Pd2RhSn in #123 by r2SCAN -> L* value 82, colour parameter a* 1, CIE 1976 b* coordinate 0.00, C* (CIELAB color) 2
InGaZnO4 in P2/m, Li on Zn's site next to a vacancy of In, an ordered alloy by r2SCAN (remark: the host may rearrange around Li_Zn–v_In(-1); Li_Zn–v_In can rearrange into a lower defect) -> metastable E(−/2−) - E_VBM 0.75 eV
3R-AgScO2 by HSE06 -> theoretical Eg (direct) 4.17 eV, theoretical Eg^SOC 3.49 eV [experimental value: optical gap 3.8 eV (powder, diffuse reflectance)]
Zr3Ta2BeGa3 in #193 by PBEsol -> density 9.28 g cm⁻³, energy relative to competing phases 78 meV/atom, total DOS at the Fermi energy 0.73 per eV per atom
SrCaAl2O5 in #8 by MGGAC -> energy at which optical absorption first reaches 10 per micrometre 5.927 eV, reflectivity at 589 nm 7.749 %, optical constant n at 589 nm 1.772, k at 589 nm 0.000, optical constant n at 193 nm 2.005, k at 193 nm 0.196
Cu2SnO5 in #63 by r2SCAN+rVV10 -> E_form -0.97 eV atom⁻¹
Cu2GeSe3 in Cmc21 by HSE06 -> volume per atom 21.9 Å^3/atom [experimental value: Cu2GeSe3 (Cc): volume 21.48 Å³/atom (293 K, diffraction)]
antiperovskite Ca3GeN by time-dependent r2SCAN -> energy of the dominant peak in the electron energy-loss spectrum from time-dependent DFT 13.5 eV
CsBaPuO4 in #107 by r2SCAN -> hole eff. mass (ab plane) 3.0 m_e
CoRhGa2 in #123 by r2SCAN -> n(Ga 4p) per atom summed over filled states 2.2, Ga 4p-band center vs. EF (occupied states) -4.71 eV
Ca3AlP3 in Pnma, P on Al's site by r2SCAN with HSE06 band edges -> E(2+/+) - E_VBM 0.52 eV, E_CBM - E(2+/+) 1.04 eV, E(+/0) - E_VBM 0.72 eV, E_CBM - E(+/0) 0.84 eV, E(0/−) - E_VBM 1.36 eV, E_CBM - E(0/−) 0.19 eV
Ti2CoIr2AgAl2 in #115 by r2SCAN -> N(EF) 0.56 per eV per atom
YCrTaO6 in #163 by r2SCAN+U shifted to the HSE06 gap -> theoretical absorption onset energy minus bandgap 0.21 eV, direct absorption onset at α = 10 μm⁻¹ 2.72 eV, absorption coefficient at 589 nm from direct transitions 0.00 per μm, ideal solar cell efficiency for a 0.5 μm thick absorber with direct absorption only 11.8 %
NaCuPS4 in I4/mcm by HSE06 -> theoretical energy gap 1.66 eV
Ru2VSi in #225 by r2SCAN -> C11 487 GPa, C12 168 GPa, C44 143 GPa
BaVO2(PO4) in #14 by r2SCAN -> phonon cutoff frequency 1153 cm^-1, ωLO,max at Γ 1153 cm^-1, phonon band centre 443 cm^-1, Debye temperature from the first moment of the phonon density of states 850 K, largest frequency gap in the phonon band structure 153 cm^-1, vibrational zero-point energy 82.4 meV/atom